Measured properties

formula, source, unit cell volume
"ZrV2O7 (cubic, Pa-3, Z = 4, ceramic, 298 K, 1x1x1 cubic subcell of 3x3x3 superstructure, powder XRD Rietveld refinement)", experimental, "674.6 Å³, or 16.86 Å³ per atom"
"BaAl2Ge2 (Pnma, 20 atoms per cell, diffraction)", experimental, "479.6 Å³, or 23.98 Å³ per atom"
"BaEu2PtO5 (P-4b2, Z = 2, diffraction)", experimental, "261.3 Å³, or 14.51 Å³ per atom"
"Pd (fcc, Fm-3m, 4 atoms per cell)", experimental, "58.37 Å³, or 14.59 Å³ per atom"
"Sb2PbO6 (P-31m, Z = 1, diffraction)", experimental, "130.7 Å³, or 14.52 Å³ per atom"
"Dy2InAu2 (P4/mbm, Z = 2, diffraction)", experimental, "229.9 Å³, or 22.99 Å³ per atom"
"Gd2B5 (P21/c, 28 atoms per cell, diffraction)", experimental, "358 Å³, or 12.79 Å³ per atom"
"Ba3AlF9 (Pnma, 52 atoms per cell, diffraction)", experimental, "833.6 Å³, or 16.03 Å³ per atom"
"LaNi5 (CaCu5 type, P6/mmm, Z = 1)", experimental, "87.01 Å³, or 14.50 Å³ per atom"
"K3CrO8 (I-42m, 24 atoms per cell, 173 K, diffraction)", experimental, "339.4 Å³, or 14.14 Å³ per atom"
"LiCrTe2 (P-3m1, Z = 1, powder, 300 K, synchrotron X-ray diffraction)", experimental, "90.14 Å³, or 22.54 Å³ per atom"
"Cs3Cr2Br9 (P63/mmc, Z = 2, diffraction)", experimental, "911.7 Å³, or 32.56 Å³ per atom"